Q: What does r²SCAN give for chalcopyrite AGS?
A: The V(300 K) is 21.70 Å3/atom, the ρ(300 K) is 4.62 g/cm³, the bulk modulus without zero-point or thermal effects is 68 GPa and the bulk modulus at 0 K is 67 GPa.
In the lab, it shows a volume of 21.30 Å³/atom (diffraction), a density of 4.72 g/cm³ (chalcopyrite, X-ray) and a bulk modulus of 67 GPa (chalcopyrite).